We ran r2SCAN on Cs2Ti5O11 [C2/m] and found that its elastic constant (C46) is -17.5 GPa.
When CuIrAsO6 [P-31c] is calculated with r2SCAN, the site moments (Cu) is 0.75 μB, the site moments (Ir) is 0.74 μB and the site moments (O) is 0.19 μB.
We ran PBEsol on a (001) film of TiGa2 (about 12 Å thick) and found that its lattice constant a is 3.881 Å, its lattice constant b is 3.881 Å, its mean distance to the nearest neighbour is 2.675 Å and its height between the outermost atoms is 10.47 Å.
When LaNiRhIn [Pmma] is calculated with r2SCAN, the bulk modulus is 83 GPa.
We ran HSEsol on Mg2SeTe [R-3m] and found that its calculated band gap is 1.11 eV.
When Ga5As4P [Imm2] is calculated with HSE06, the calculated band gap is 1.63 eV. In experiments on Ga5As4P (alloy, F-43m), the band gap is 1.62 eV (300 K).
We ran r²SCAN+rVV10 on Ra2InSb2F [P212121] and found that its bulk modulus is 35 GPa.
When LaHSe2 [P21/m] is calculated with HSE12s, the calculated smallest direct gap is 2.820 eV.
When the (114) surface of EuBi2O4Br [P4/mmm] (ending in BiO2 over EuBr, from the bulk band edges) is calculated with r2SCAN, the surface electron affinity is 4.75 eV.
We ran r2SCAN on Ba3Sn11 [Immm] and found that its colour CIELAB (L*) is 84, its colour CIELAB (a*) is -1, its colour CIELAB (b*) is 0.00 and its colour CIELAB (C*) is 1.
When Tl2Ag2HgZn3As4Se12 [P1] is calculated with r2SCAN, the lattice thermal conductivity along a at 300 K by the Boltzmann equation in r2SCAN is 0.23 W/(m K), the lattice thermal conductivity along b at 300 K by the Boltzmann equation in r2SCAN is 0.26 W/(m K), the lattice thermal conductivity along c at 300 K by the Boltzmann equation in r2SCAN is 0.37 W/(m K), the free path beyond which half of the heat is carried at 300 K by the Boltzmann equation in r2SCAN is 11.4 nm, the mean lattice thermal conductivity with one isotope of each element at 300 K by the Boltzmann equation in r2SCAN is 0.29 W/(m K) and the share of the heat-carrying phonons' scattering that is by four-phonon collisions at 300 K by the Boltzmann equation in r2SCAN is 22.9 %.
When PtInSb [F-43m] is calculated with r²SCAN+rVV10, the magnetic moment is 0.00 μB/atom.
We ran PBEsol+SOC on RuCo2Ag [P3m1] (at 9 GPa) and found that its density of states within about 0.2 eV of the Fermi level is 0.936 states/eV per atom, its largest spin moment on one atom is 1.657 μB and its largest orbital moment on one atom, in size is 0.093 μB.
When Sr3SnTe4 [P4/mmm] is calculated with r²SCAN+SOC (remark: The undoped crystal's own electrons and holes change the coefficient by 10 μV/K or more up to 10¹⁸ per cm³ at 900 K, and the second set's often at heavier doping and lower temperature too. Those values hang on the gap, and on giving electrons and holes the same relaxation time. r2SCAN usually makes a gap too narrow. HSE06 gives these bands a gap of 1.06 eV), the undoped conductivity over relaxation time (a, 600 K) is 0.0036 ×10¹⁸ per Ω m s, the undoped conductivity over relaxation time (a, 900 K) is 0.098 ×10¹⁸ per Ω m s, the undoped conductivity over relaxation time (c, 600 K) is 1.2e-05 ×10¹⁸ per Ω m s and the undoped conductivity over relaxation time (c, 900 K) is 0.00026 ×10¹⁸ per Ω m s.
When Cu2GaAlO4 [R-3m] is calculated with r2SCAN, the volume is 10.4 Å³/atom.
When BaPt2As [I-42d] is calculated with PBEsol, the volume is 27.0 Å³/atom.
We ran r2SCAN on Ba2Mg6Sn3 [P-62m] and found that its shear modulus is 27 GPa and its Young's modulus is 65 GPa.
When KVI4 [P-1] is calculated with r²SCAN+U+rVV10 shifted to the HSE06 gap, the refractive index at long wavelengths is 2.23, the electronic permittivity is 4.99, the refractive index at 589 nm is 2.13, the birefringence at long wavelengths is 0.285, the birefringence at 589 nm is 0.346 and the onset of direct absorption at 1 per μm is 1.64 eV.
We ran r2SCAN on Sc3RuIn3Sn2 [P-62m] and found that its absorption of a small sphere in water (400 to 700 nm) is 9.0 μm²/μm³ and its absorption of a small sphere in water (700 to 1350 nm) is 4.1 μm²/μm³.
We ran r2SCAN on Ba3In2Ga2 [C2/m] and found that its permittivity at 633 nm (ε1) is 0.09 and its permittivity at 633 nm (ε2) is 14.
When Na2MgSiSe4 [I-4] is calculated with HSE06, the calculated band gap is 3.54 eV.
When InAl4As4Sb [Cm] is calculated with r2SCAN, the hole mass (harmonic mean over directions) is 0.265 m_e.
We ran HSE06+SOC on YPS [Pnma] and found that its undoped Seebeck coefficient with scattering by density of states (600 K) is -754 μV/K and its undoped Seebeck coefficient with scattering by density of states (900 K) is -538 μV/K.
When WZ AlAs is calculated with r2SCAN, the strongest Raman line is 354 cm-1, the strongest Raman line percent of area is 47, the strongest Raman line efficiency is 180 ×10⁻⁹ per cm per sr, the total Raman efficiency is 390 ×10⁻⁹ per cm per sr and the mean electronic permittivity is 8.20. Experimentally, AlAs (F-43m) has an electronic permittivity of 8.16.
When NbV3O10 [P-4m2] is calculated with HSE06 with spin-orbit coupling where it matters, at 300 K, the density-of-states mass of the holes in HSE06 is 2.28 mₑ.
When amorphous In23Sn14.1O62.8 is calculated with r²SCAN+rVV10 (remark: a learned potential made the glass; this method failed its lab check; its conductivities tend to be low), the Allen-Feldman thermal conductivity (100 K) is 0.449 W/(m K), the Allen-Feldman thermal conductivity (150 K) is 0.594 W/(m K), the Allen-Feldman thermal conductivity (200 K) is 0.694 W/(m K), the Allen-Feldman thermal conductivity (250 K) is 0.764 W/(m K), the Allen-Feldman thermal conductivity (400 K) is 0.870 W/(m K) and the Allen-Feldman thermal conductivity (500 K) is 0.902 W/(m K).
When B5P3AsSb [R3m] (shear strain of +3.6% between the [1-100] and [0001] directions) is calculated with r2SCAN (remark: without LO-TO splitting), the highest zone-center phonon is 809 cm-1.
We ran HSE06+SOC on holes in La2Zr2O7 [Cmc21] (remark: The holes are so heavy that they may hop rather than move in bands, which the calculation assumes) and found that its Seebeck coefficient at 600 K (doping 1e+18 per cm³) is 824 μV/K, its Seebeck coefficient at 600 K (doping 1e+19 per cm³) is 626 μV/K, its Seebeck coefficient at 600 K (doping 1e+20 per cm³) is 428 μV/K and its Seebeck coefficient at 600 K (doping 1e+21 per cm³) is 232 μV/K.
When Mg2InIrO6 [R3] is calculated with r2SCAN, the energy above hull is 74 meV/atom, the cohesive energy is 4.89 eV/atom, the density is 6.79 g/cm³ and the formation energy with spin-orbit coupling is -1.903 eV/atom.
When Ca2NiGa7 [P-4m2] is calculated with r2SCAN, the formation energy is -0.43 eV/atom.
When Hf2CrN3 [Immm] ((001) biaxial strain, ε = +1.5%) is calculated with AM05, the magnetic moment is 0.39 μB/atom.
We ran r²SCAN+rVV10 on PdPaF6 [P-1] and found that its hole mass (at 20° from b) is 37 m_e.